an estimate of Ce³⁺'s light (r2SCAN+U ΔSCF and a learned potential's force constants) gives LiBaMgAlGeN₄ in I-4, no. 82 (site: Ba1) an estimated Stokes shift of Ce³⁺ of 0.15 eV and an estimated width of each of Ce³⁺'s two emission bands at 300 K of 160 meV.

an estimate of Ce³⁺'s light (r2SCAN+U ΔSCF and a learned potential's force constants) predicts that LiSrGaN₂ in C2/m, no. 12 (site: Sr1) has an estimated Stokes shift of Ce³⁺ of 0.15 eV and an estimated width of each of Ce³⁺'s two emission bands at 300 K of 155 meV.

an estimate of Ce³⁺'s light (r2SCAN+U ΔSCF and a learned potential's force constants) predicts that Sr₂Ca(PO₄)₂ in R-3m, no. 166 has an estimated Stokes shift of Ce³⁺ of 0.63 eV and an estimated width of each of Ce³⁺'s two emission bands at 300 K of 314 meV.

an estimate of Ce³⁺'s light (PBEsol ΔSCF and a learned potential's force constants) gives Gd3NCl6 in P-1 an estimated Stokes shift of Ce³⁺ of 0.21 eV and an estimated width of each of Ce³⁺'s two emission bands at 300 K of 185 meV.

an estimate of Ce³⁺'s light (PBEsol ΔSCF and a learned potential's force constants) predicts that orthorhombic KGdF₄ has an estimated Stokes shift of Ce³⁺ of 0.90 eV and an estimated width of each of Ce³⁺'s two emission bands at 300 K of 376 meV.

an estimate of Ce³⁺'s light (r2SCAN+U ΔSCF and a learned potential's force constants) predicts that Ba₂Sr₂Ca₂H₇Cl₄F in Pmm2, no. 25 has an estimated Stokes shift of Ce³⁺ of 0.45 eV and an estimated width of each of Ce³⁺'s two emission bands at 300 K of 362 meV.